Calculated properties

r2SCAN+rVV10 run on 1T'-TaTe2 in C2/m (remark: has imaginary modes) finished: most imaginary phonon frequency = -24 cm-1, highest phonon frequency = 234 cm-1
r²SCAN run on Ti₄CN₃ in Pm-3m finished: interband ε2 (3 eV) = 6.3, interband ε2 (5 eV) = 10
HSE06+BSE run on LiRhO₂ in R3m finished: energy of the lowest bright exciton = 2.873 eV
r²SCAN run on ordered BaHf₀.₇₅Ti₀.₂₅O₃ in Amm2 finished: volume = 14.1 Å³ per atom
GGA-PBE run on KFeO2 in Pbca finished: lattice constant a = 5.664 Å, lattice constant b = 11.329 Å, lattice constant c = 15.966 Å [observed: a = 5.577, b = 11.227, c = 15.89 Å (diffraction, on the paper's own axes)]
r²SCAN run on CaMgAu2Ga2 in P-3m1 finished: states at Fermi level with spin-orbit coupling = 0.35 per eV per atom
r²SCAN run on Ti₃Ir₂PdGaAl₂ in Amm2 finished: shear modulus = 86.8 GPa, Young's modulus = 225 GPa, Poisson ratio = 0.29, density = 9.20 g/cm³, hydrostatic bulk modulus = 181 GPa, universal anisotropy index = 0.09
r²SCAN run on Sc6Co2In in Immm finished: bulk modulus = 74 GPa
r²SCAN run on RbFeTiS₃ in Cmcm finished: electrons per atom (filled shells, Rb 4p) = 6.0, band centre from the valence band top (filled shells, Rb 4p) = -11.97 eV, electrons per atom (filled shells, Fe 3d) = 6.5, band centre from the valence band top (filled shells, Fe 3d) = -3.58 eV, electrons per atom (filled shells, Ti 3d) = 2.8, band centre from the valence band top (filled shells, Ti 3d) = -2.78 eV
r²SCAN run on Ba₃Si₄P₆ in P2₁/m finished: vibrational free energy (50 K) = 44 meV/atom, vibrational free energy (100 K) = 40 meV/atom, vibrational free energy (200 K) = 24 meV/atom, vibrational free energy (298 K) = -2 meV/atom, vibrational free energy (600 K) = -120 meV/atom, vibrational free energy (1000 K) = -336 meV/atom
r²SCAN run on (02-21)-oriented Rb₃H₆TeO₆Cl₃ surface in R-3c, outermost layer Rb (out of RbHO₂), subsurface H, O, HCl, RbCl, Cl (out of HCl) and RbHO₂, from the bulk band edges finished: surface electron affinity = 2.61 eV
r2SCAN+U run on Ba₂LaMoO₆ in C2/m finished: bulk over shear modulus = 3.00, longitudinal sound speed = 5.42 km/s, transverse sound speed = 2.61 km/s, mean sound speed = 2.93 km/s, Debye temperature = 346 K, minimum lattice thermal conductivity = 0.93 W/(m K)
r2SCAN+rVV10 run on In15GaBi4 in P4/mmm finished: calculated band gap with spin-orbit coupling = 0.00 eV
r²SCAN run on Y₆Ni₂Sb in Immm finished: interband ε2 (3 eV) = 12, interband ε2 (5 eV) = 6.0
r2SCAN+rVV10 run on AgCdAsTe₃ in Cc finished: quadrupole coupling size (As) = 66.6 MHz, highest NQR line (As) = 33.9 MHz
r²SCAN run on Mn₂Ni₅As₃ in Cmc2₁ finished: states at the Fermi level per eV per atom of its element (Mn 3d) = 0.39, states at the Fermi level per eV per atom of its element (Ni 3d) = 0.59, states at the Fermi level per eV per atom of its element (As 4s) = 0.040, states at the Fermi level per eV per atom of its element (As 4p) = 0.32